{"formula": "LaBi2Cu2O4Te2", "sg": "I4/mmm", "xc": "r²SCAN+rVV10", "⟨q_Bader⟩(La) [e]": 2.18, "⟨q_Bader⟩(Bi) [e]": 1.77, "⟨q_Bader⟩(Cu) [e]": 0.23, "⟨q_Bader⟩(O) [e]": -1.30, "⟨q_Bader⟩(Te) [e]": -0.50}
{"formula": "CoFe2TcO6", "sg": "R3", "xc": "r²SCAN+U", "mean atomic volume [Å^3/atom]": 10}
{"formula": "tetragonal YSi2", "xc": "r²SCAN, from the optical spectrum", "conduction-electron plasma energy [eV]": 5.70}
{"formula": "orthorhombic Cu1 Nd1 Ni4", "sg": "Cmmm, No. 65", "case": "-0.75% biaxial strain in the (001) plane", "xc": "PBEsol", "remark": "doubtful: the run may have ended in a false, metastable or unconverged electronic or spin state", "magnetic moment [Bohr magnetons per atom]": 0.4}
{"formula": "cubic Pd1 S1 Sn1", "sg": "P213, No. 198", "case": "at 600 K", "xc": "r2SCAN", "median MFP of heat-carrying phonons [nm]": 67, "median velocity of the phonons responsible for heat conduction [km s⁻¹]": 2.3, "κ-weighted median phonon relaxation time [ps]": 29}
{"formula": "rhombohedral Cl18 K2 Mn1 Nb6", "sg": "R-3, No. 148", "xc": "r²SCAN+U", "Vzz(K) [×10²¹ V/m²]": 0.30, "potassium electric field gradient (EFG) asymmetry parameter": 0.00, "magnitude of the K quadrupole coupling constant [MHz]": 0.442, "position of the highest-frequency peak in the potassium NQR spectrum [MHz]": 0.221, "Vzz(Mn) [×10²¹ V/m²]": -0.26, "manganese electric field gradient (EFG) asymmetry parameter": 0.00}
{"formula": "Ca3Al2N4", "sg": "C2/c", "xc": "r2SCAN", "ε∞": 5.06, "lattice contribution to the permittivity ε_latt": 11.7, "refractive index": 2.25, "birefringence Δn": 0.040, "normal-incidence reflectance below the band gap": 0.148, "electronic part of the polarisability (αel) [Å³ per formula unit]": 16.4}
{"formula": "tetragonal Bi1 Ca2 Rb2 Sb1", "sg": "P4mm, No. 99", "case": "on the lattice of K2Ca2SbBi", "xc": "WC", "computed bandgap energy [eV]": 1.3}
{"formula": "tetragonal ordered In0.5Al0.5Zn", "sg": "P4/mmm, No. 123", "xc": "r2SCAN", "enthalpy of formation [eV per atom]": 0.1}
{"formula": "smithsonite (ZnCO3)", "sg": "R-3c, No. 167", "xc": "PBEsol", "remark": "without LO-TO splitting", "highest phonon wavenumber at q = 0 (without LO–TO splitting) [cm^-1]": 1401, "expt.": "highest zone-centre phonon = 1408 cm⁻¹ (powder, Raman)"}
{"formula": "orthorhombic Ag1 S4 Y6", "sg": "Cmcm, No. 63", "xc": "r2SCAN", "electronic density of states at the Fermi level N(EF) [per eV per atom]": 0.50}
{"formula": "rhombohedral Al1 F6 K2 Tl1", "sg": "R-3, No. 148", "xc": "r2SCAN", "electron mass m* in the basal (ab) plane [m₀]": 1.2, "conduction-band effective mass along c [m₀]": 2.6}